Compound; Space group; System; measured; Method; V/N [Å³ per atom]
Pd3Ru3V2; Pmmm, orthorhombic; -; -; r2SCAN; 14
TlKBr2; P4/mmm, tetragonal; -; -; r2SCAN+rVV10; 35
YNbO4; P2/c; -; YNbO4 (C2/c): volume = 12.36 Å³/atom (diffraction); HSE06; 12
AlMg5Sc6; Cmmm, orthorhombic; -; -; r2SCAN; 22
W6Ni7; R-3m; +1.5% biaxial strain in the (0001) plane; -; r2SCAN; 13
La4Ru4Si3Ge; I4mm; -; -; PBEsol; 21
MoTiC2; R-3m, rhombohedral; -; -; r2SCAN; 10
InBr; Cmcm, orthorhombic; -; volume = 32.67 Å³/atom (diffraction); r2SCAN+rVV10; 31
Zn2Cd2Mg2Te5Se; C2, monoclinic; -; -; PBEsol; 31
IrPr2LiO6; P21/c, monoclinic; -; volume = 12.08 Å³/atom (diffraction); r2SCAN; 12
ZnAu2MgBa; I-4m2, tetragonal; -; -; MACE-MPA-0 (machine-learned potential); 25
InBr2; Pnna, orthorhombic; -; -; r2SCANh; 36
Zn3Ca2Sr; P4/mmm, tetragonal; -; -; r2SCAN+SOC; 26
In4NP2As; R3m, rhombohedral; at 6 GPa; -; HSE06; 22
BeSi34B2C36; Cm; -; -; r2SCAN; 10
Ba3P2S8; P-3m1, trigonal; -; -; r2SCAN+rVV10; 25
Al3Co2Nb; P4/mmm, tetragonal; -; -; SCAN; 13
Al2B24C; Pnn2, orthorhombic; -; -; r2SCAN; 7
ZrSSe; P3m1, trigonal; at 4.5 GPa; -; PET-OMat-S+D3(BJ) (machine-learned potential); 21
Zr8PbGe7O32; I-4, tetragonal; no spin; -; HSE06; 11
TbCaCsBr6; P-31c, trigonal; -; -; r2SCAN+rVV10; 40
NiCaGeSi2; I4mm, tetragonal; -; -; r2SCAN; 17
CuGeO3; Pbam, orthorhombic; -; CuGeO3 (Pmma): volume = 11.98 Å³/atom (diffraction); r2SCAN+U; 12
RhAlW2; Pmm2, orthorhombic; -; -; HSE06; 15
stannite-type HgCu2GeTe4; -; -; -; PBEsol; 28
ZnCuMg6Ba2; Fm-3m, cubic; -; -; r2SCAN; 28
GaIn4P2As3; C2, monoclinic; -; -; PET-MAD-S 1.6 (machine-learned potential); 26
beta-Ca2SiO4; -; -; volume = 12.37 Å³/atom (diffraction); LDA; 12
Sn2SiGe2; R3m; +2.4% biaxial strain in the (0001) plane; -; revTPSS; 28
Sr2PtIn6; P-3m1; -; -; r2SCAN; 26
V2Eu2CaO8; R-3m, rhombohedral; -; -; r2SCAN; 13
CdZr2C; R-3m, rhombohedral; -; -; PBEsol; 18